Calculated properties

rhombohedral Pb2CdUS6 (space group #146)
functional: r²SCAN+SOC
spin splitting of the valence band: 42 meV
conduction band spin-splitting energy: 90 meV

Ba3Sn2 (space group P4/mbm), (001) surface
functional: r²SCAN+rVV10
surface energy per unit area: 0.66 J m-2

TiRuSb (space group Pnma)
functional: r2SCAN meta-GGA
ħω_p (intraband, unscreened): 2.68 eV
lowest unscreened intraband plasma energy over electric-field directions: 2.51 eV
lowest plasmon energy: 19.59 eV
solar absorptivity of the opaque material: 47 %
VLT (10 nm film): 18 %
hyperbolic bandwidth: 0.00 eV

monoclinic Ca2SiO4 (space group #14)
functional: r2SCAN meta-GGA
remark: without LO-TO splitting
ω_max(Γ): 1004 cm-1

hexagonal La2AgCuSi2 (space group #187)
functional: DFT (PBEsol)
formation energy from the elements: -0.59 eV atom⁻¹

ScZrNi2 (space group Fm-3m)
functional: DFT (PBEsol)
formation energy from the elements: -0.44 eV atom⁻¹

tetragonal CO2 (space group #136)
functional: DFT-LDA
remark: without LO-TO splitting
ω_max(Γ): 2389 cm-1
lab value: CO2 (alpha-CO2 (cubic), Pa-3): highest zone-centre phonon 2344 cm⁻¹ (film, 65 K, infrared transmission spectroscopy)

PtTe2 on In2Se3-tet
functional: HSE06 with r²SCAN's spin-orbit shift
computed energy gap of In2Se3-tet: 1.50 eV
computed energy gap of PtTe2: 0.646 eV

monoclinic CrO2F2(001) surface (space group #14), F termination above O
functional: r²SCAN+rVV10
surface energy per unit area: 0.16 J m-2

triclinic Ag2SiTeS4 (space group #1)
functional: r²SCAN+rVV10
24 component of the elastic stiffness tensor in Voigt notation: 5.1 GPa
25 component of the elastic stiffness tensor in Voigt notation: -9.3 GPa
26 component of the elastic stiffness tensor in Voigt notation: 1.4 GPa
34 component of the elastic stiffness tensor in Voigt notation: 7.5 GPa
35 component of the elastic stiffness tensor in Voigt notation: -6.0 GPa
36 component of the elastic stiffness tensor in Voigt notation: 0.4 GPa

tetragonal CdAs2 (space group #98), biaxial ε∥ = -1.6%, (100) plane
functional: r2SCAN meta-GGA
average electron effective mass: 0.11 mₑ
lab value: unstrained CdAs2 (I4122): electron mass 0.2 m_e

tetragonal La2Pd3AuP4 (space group #115)
functional: r2SCAN meta-GGA
worst-axis resistivity scaling figure of merit ρ0 × λ: 41.7 ×10⁻¹⁶ Ω m²

monoclinic CuCd2TeO6 (space group #12)
functional: HSE06 hybrid DFT
maximum magnitude of the atomic-sphere moment μ(Cu): 0.75 Bohr magnetons

rhombohedral Li2GeWO6 (space group #146)
functional: r2SCAN meta-GGA
formation energy from the elements: -2.17 eV atom⁻¹

orthorhombic YbAuSn (space group #44)
functional: r2SCAN meta-GGA
remark: metallic, and in good metals electrons carry most of the heat
bulk-to-shear modulus ratio: 1.94
vl: 3.25 km s⁻¹
sound velocity vT (shear mode): 1.80 km s⁻¹
average sound velocity: 2.00 km s⁻¹
Debye temperature: 208 K
minimum lattice thermal conductivity κ_min: 0.47 W/mK

trigonal CsYMnCl6 (space group #149)
functional: r²SCAN+U+rVV10
θCW: -0.48 K

hexagonal FeScO3 (space group #194)
functional: r²SCAN+U
energy above hull (E_hull): 33 meV/atom
mass density: 4.38 g/cc

hexagonal WCrIr6 (space group #187)
functional: r2SCAN meta-GGA
11 component of the elastic stiffness tensor in Voigt notation: 643 GPa
12 component of the elastic stiffness tensor in Voigt notation: 204 GPa
13 component of the elastic stiffness tensor in Voigt notation: 188 GPa
33 component of the elastic stiffness tensor in Voigt notation: 657 GPa
44 component of the elastic stiffness tensor in Voigt notation: 148 GPa

tetragonal Li3PaO4 (space group #139)
functional: r2SCAN meta-GGA
computed band gap: 3.37 eV

trigonal Hf4S4SeTe3 (space group #156), Br at the S position (site 2 of 4), 1 in every 12 substituted
functional: mBEEF
electronic DOS in a window of about ±0.4 eV centered on the Fermi energy: 0.310 states/eV per atom

tetragonal Zn2SnS4 (space group #82)
functional: HSE06 hybrid DFT
computed band gap: 2.58 eV

tetragonal La2Ni4GaAl3 (space group #115)
functional: r2SCAN meta-GGA
average volume per atom: 17.5 Å³/atom

2H-NbSe2 (space group P63/mmc)
functional: r²SCAN+D3(BJ)
min. optical phonon freq. at Γ (imag. as negative): 18.92 cm-1

triclinic AgV2F12 (space group #2)
functional: r²SCAN+rVV10
computed smallest direct gap: 1.35 eV